First-principles data

- Ni7Ti6 in R-3m, #166: r2SCAN cell volume per atom 13.0 A^3/atom
- Sr3Au6Sn2Si in P-3m1: r2SCAN cell volume per atom 25.7 A^3/atom
- BNi4Sr in P6/mmm, #191: r2SCAN cell volume per atom 12.9 A^3/atom
- Sn2Ge2Se3Te in Pm: r2SCAN+rVV10 cell volume per atom 27.0 A^3/atom
- Sn2Zn2SeTe3 in P3m1: r2SCAN cell volume per atom 34.9 A^3/atom
- CuHfZr in P4/nmm, #129: PBEsol cell volume per atom 18.3 A^3/atom
- Rb2ScGaBr6 in R-3: PET-OMAD-S (machine-learned potential) cell volume per atom 33.3 A^3/atom
- Pb2Sb2O7 (lead antimonate) in C2/m, #12: r2SCAN cell volume per atom 18.4 A^3/atom; vs experiment: Pb2Sb2O7 (Fd-3m): volume 12.78 Å³/atom (diffraction)
- Sr2Au2PAs in P-6m2: MACE-MPA-0 (machine-learned potential) cell volume per atom 24.4 A^3/atom
- PPtSi in P21/c, #14: r2SCAN cell volume per atom 16.2 A^3/atom
- Br8NaNp2Rb in P-1, #2: r2SCAN+rVV10 cell volume per atom 36.3 A^3/atom
- cubic BAs in F-43m: HSE06+D3 cell volume per atom 13.2 A^3/atom; vs experiment: volume 13.63 Å³/atom (diffraction)